{"compound": "PdPt₂Se₄", "space_group": "No. 227", "method": "r2SCAN", "energy above hull [meV/atom]": 21, "cohesive energy [eV/atom]": 4.05, "states at Fermi level [per eV per atom]": 0.18, "unenhanced Sommerfeld coefficient [mJ/(mol K²)]": 2.94, "density [g/cm³]": 9.18, "formation energy with spin-orbit coupling [eV/atom]": -0.391}
{"compound": "Mo₂CoPt₂CuAl₂", "space_group": "No. 115", "system": "fixed Ti₂CoPt₂CuAl₂ cell", "method": "PBEsol+DMFT", "electronic heat capacity coefficient γ [mJ/(mol K²)]": 62.944}
{"compound": "YScIr", "space_group": "No. 12", "method": "r2SCAN", "energy above hull [meV/atom]": 82, "cohesive energy [eV/atom]": 5.85, "states at Fermi level [per eV per atom]": 0.89, "unenhanced Sommerfeld coefficient [mJ/(mol K²)]": 6.30, "density [g/cm³]": 7.97, "formation energy with spin-orbit coupling [eV/atom]": -0.759}
{"compound": "Rb₂Ni(H₂P₂O₇)₂·2H₂O", "space_group": "No. 2", "method": "r2SCAN+U", "isochoric heat capacity (50 K) [J/(mol K)]": 102, "isochoric heat capacity (100 K) [J/(mol K)]": 198, "isochoric heat capacity (200 K) [J/(mol K)]": 332, "isochoric heat capacity (298 K) [J/(mol K)]": 425, "isochoric heat capacity (600 K) [J/(mol K)]": 586, "isochoric heat capacity (1000 K) [J/(mol K)]": 670}
{"compound": "Y₂Rh₃Al₅", "space_group": "No. 36", "method": "r2SCAN", "energy above hull [meV/atom]": 104, "cohesive energy [eV/atom]": 5.10, "states at Fermi level [per eV per atom]": 0.48, "unenhanced Sommerfeld coefficient [mJ/(mol K²)]": 11.4, "density [g/cm³]": 5.84}
{"compound": "YPd₂Si", "space_group": "No. 62", "method": "r2SCAN", "energy above hull [meV/atom]": 0.0, "cohesive energy [eV/atom]": 5.25, "states at Fermi level [per eV per atom]": 0.36, "unenhanced Sommerfeld coefficient [mJ/(mol K²)]": 3.36, "density [g/cm³]": 7.82}
{"compound": "Ta5Ge", "space_group": "P-3c1", "method": "PET-MAD, harmonic, on a structure that the potential relaxed and DFT didn't", "ratio of the lowest phonon gap's upper edge to its lower (1 if there is no gap) by a learned potential": 1, "zero-point energy by a learned potential [meV per atom]": 24.8, "vibrational entropy at 298 K by a learned potential [J/(mol K)]": 228.0}
{"compound": "MnZrSe₃", "space_group": "No. 12", "method": "r2SCAN", "vibrational entropy (50 K) [J/(mol K)]": 29.5, "vibrational entropy (100 K) [J/(mol K)]": 79.5, "vibrational entropy (200 K) [J/(mol K)]": 152.0, "vibrational entropy (298 K) [J/(mol K)]": 199.0, "vibrational entropy (600 K) [J/(mol K)]": 284.5, "vibrational entropy (1000 K) [J/(mol K)]": 347.5}
{"compound": "LaSi₃N₅", "space_group": "No. 19", "method": "r2SCAN", "volume at 300 K [Å³/atom]": 11.97, "density at 300 K [g/cm³]": 4.52, "static bulk modulus [GPa]": 174, "bulk modulus at 0 K [GPa]": 172, "bulk modulus at 300 K [GPa]": 171, "heat capacity at constant pressure at 300 K [J/(mol K)]": 136.8}
{"compound": "InSbS₃", "space_group": "No. 11", "method": "a learned potential, harmonic, on a structure that the potential relaxed and DFT didn't", "ratio of the lowest phonon gap's upper edge to its lower (1 if there is no gap) by a learned potential": 1, "zero-point energy by a learned potential [meV per atom]": 31.9, "vibrational entropy at 298 K by a learned potential [J/(mol K)]": 176.0}
{"compound": "K₃PaPu₂Te₆", "space_group": "No. 12", "method": "r2SCAN+rVV10", "energy above hull [meV/atom]": 0.0, "cohesive energy [eV/atom]": 4.05, "states at Fermi level [per eV per atom]": 0.78, "unenhanced Sommerfeld coefficient [mJ/(mol K²)]": 22.1, "density [g/cm³]": 6.05, "formation energy with spin-orbit coupling [eV/atom]": -1.350}
{"compound": "tetragonal iron disilicide (FeSi2)", "system": "uniaxial strain ∥ [001]: +1%", "method": "PBEsol+DMFT", "electronic heat capacity coefficient γ [mJ/(mol K²)]": 2.595}
{"compound": "Nb3Co2Al3", "space_group": "P-62m", "method": "PBEsol+DMFT", "electronic heat capacity coefficient γ [mJ/(mol K²)]": 31.872}
{"compound": "PdPt₆Cu", "space_group": "No. 225", "method": "r2SCAN", "energy above hull [meV/atom]": 3, "cohesive energy [eV/atom]": 5.35, "states at Fermi level [per eV per atom]": 1.17, "unenhanced Sommerfeld coefficient [mJ/(mol K²)]": 22.16, "density [g/cm³]": 18.82, "formation energy with spin-orbit coupling [eV/atom]": -0.081}
{"compound": "Au2O(SeO3)2", "space_group": "Pba2", "method": "r2SCAN+rVV10", "vibrational entropy (50 K) [J/(mol K)]": 32, "vibrational entropy (100 K) [J/(mol K)]": 81, "vibrational entropy (200 K) [J/(mol K)]": 172, "vibrational entropy (298 K) [J/(mol K)]": 245, "vibrational entropy (600 K) [J/(mol K)]": 407, "vibrational entropy (1000 K) [J/(mol K)]": 540}
{"compound": "Sr₄Mg₃Zn₂", "space_group": "No. 12", "method": "r2SCAN", "energy above hull [meV/atom]": 50, "cohesive energy [eV/atom]": 1.79, "states at Fermi level [per eV per atom]": 0.71, "unenhanced Sommerfeld coefficient [mJ/(mol K²)]": 15.12, "density [g/cm³]": 3.06}
{"compound": "La2Ag3Sn2", "space_group": "C2/m", "method": "r2SCAN", "energy above hull [meV/atom]": 110, "cohesive energy [eV/atom]": 3.79, "states at Fermi level [per eV per atom]": 0.55, "unenhanced Sommerfeld coefficient [mJ/(mol K²)]": 9.10, "density [g/cm³]": 7.84, "formation energy with spin-orbit coupling [eV/atom]": -0.511}
{"compound": "HfMoP", "space_group": "P-62m", "method": "r2SCAN", "energy above hull [meV/atom]": 0.0, "cohesive energy [eV/atom]": 6.16, "states at Fermi level [per eV per atom]": 0.33, "unenhanced Sommerfeld coefficient [mJ/(mol K²)]": 2.37, "density [g/cm³]": 10.83, "formation energy with spin-orbit coupling [eV/atom]": -1.035}
{"compound": "Y₂PtCu", "space_group": "No. 225", "method": "PBEsol", "lowest optical phonon at the zone centre (negative if imaginary) [cm⁻¹]": 65.77, "mean linear thermal expansion coefficient at 300 K [10⁻⁶/K]": 12.27, "mean Grüneisen parameter at 300 K": 1.838, "heat capacity at constant pressure at 300 K [J/(mol K)]": 101.08, "entropy at 298.15 K [J/(mol K)]": 181.40}
{"compound": "CaPb₃", "space_group": "No. 221", "method": "PBEsol, harmonic", "ratio of the lowest phonon gap's upper edge to its lower (1 if there is no gap) by PBEsol": 1.52, "zero-point energy by PBEsol [meV per atom]": 14.6, "vibrational entropy at 298 K by PBEsol [J/(mol K)]": 208.8}
{"compound": "W₅NiIr₆", "space_group": "No. 71", "method": "r2SCAN", "energy above hull [meV/atom]": 71, "cohesive energy [eV/atom]": 7.50, "states at Fermi level [per eV per atom]": 0.53, "unenhanced Sommerfeld coefficient [mJ/(mol K²)]": 14.9, "density [g/cm³]": 20.3, "formation energy with spin-orbit coupling [eV/atom]": -0.226}
{"compound": "LaYMn2Os2P4", "space_group": "C222", "method": "PBEsol+DMFT", "electronic heat capacity coefficient γ [mJ/(mol K²)]": 16.96}
{"compound": "V₅CoPt₄", "space_group": "No. 123", "method": "r2SCAN", "energy above hull [meV/atom]": 58, "cohesive energy [eV/atom]": 5.60, "states at Fermi level [per eV per atom]": 0.69, "unenhanced Sommerfeld coefficient [mJ/(mol K²)]": 16.2, "density [g/cm³]": 13.21, "formation energy with spin-orbit coupling [eV/atom]": -0.513}
{"compound": "Sr2Cu2O5", "space_group": "Pbam", "method": "r2SCAN", "isochoric heat capacity (50 K) [J/(mol K)]": 31.5, "isochoric heat capacity (100 K) [J/(mol K)]": 90.9, "isochoric heat capacity (200 K) [J/(mol K)]": 160.2, "isochoric heat capacity (298 K) [J/(mol K)]": 189.0, "isochoric heat capacity (600 K) [J/(mol K)]": 214.2, "isochoric heat capacity (1000 K) [J/(mol K)]": 220.5}
{"compound": "rock-salt CoO", "space_group": "Fm-3m", "method": "harmonic phonons (r2SCAN+U, with PBEsol+U's Born charges)", "ratio of the lowest phonon gap's upper edge to its lower (1 if there is no gap) by r2SCAN+U": 1, "zero-point energy by r2SCAN+U [meV per atom]": 55.0, "vibrational entropy at 298 K by r2SCAN+U [J/(mol K)]": 41.4, "harmonic heat capacity at 298 K by r2SCAN+U [J/(mol K)]": 41.6, "measured": "standard entropy = 52.97 J/(mol K) (298.15 K), heat capacity = 55.2 J/(mol K) (298.15 K, evaluated compilation)"}
{"compound": "BaFe2Si2", "space_group": "I4/mmm", "method": "PBEsol+DMFT", "electronic heat capacity coefficient γ [mJ/(mol K²)]": 11.065}
{"compound": "HfCuZnSn", "space_group": "No. 47", "method": "r2SCAN", "energy above hull [meV/atom]": 54, "cohesive energy [eV/atom]": 3.95, "states at Fermi level [per eV per atom]": 0.30, "unenhanced Sommerfeld coefficient [mJ/(mol K²)]": 2.80, "density [g/cm³]": 10.3, "formation energy with spin-orbit coupling [eV/atom]": -0.202}
{"compound": "CoNbTaZr amorphous alloy (atomic ratio Co:Nb:Ta:Zr = 83:6:6:5)", "method": "r2SCAN", "remark": "a learned potential made the glass", "vibrational entropy at 300 K [k_B per atom]": 3.76, "zero-point energy [meV/atom]": 34.1}
{"compound": "Pt₄S₃O", "space_group": "No. 121", "method": "r2SCAN", "mean linear thermal expansion coefficient at 300 K [10⁻⁶/K]": 4.409, "mean Grüneisen parameter at 300 K": 0.913, "heat capacity at constant pressure at 300 K [J/(mol K)]": 170.08, "entropy at 298.15 K [J/(mol K)]": 215.84}
{"compound": "NbNiPd", "space_group": "No. 59", "method": "r2SCAN", "energy above hull [meV/atom]": 43, "cohesive energy [eV/atom]": 5.37, "states at Fermi level [per eV per atom]": 0.62, "unenhanced Sommerfeld coefficient [mJ/(mol K²)]": 4.38, "density [g/cm³]": 10}
{"compound": "Ta₄ZrVN₆", "space_group": "No. 174", "system": "fixed Ta₄NbVN₆ cell", "method": "PBEsol+DMFT", "electronic heat capacity coefficient γ [mJ/(mol K²)]": 5.51}
{"compound": "ZrNiGe", "space_group": "No. 62", "method": "PBEsol+DMFT", "electronic heat capacity coefficient γ [mJ/(mol K²)]": 1.704}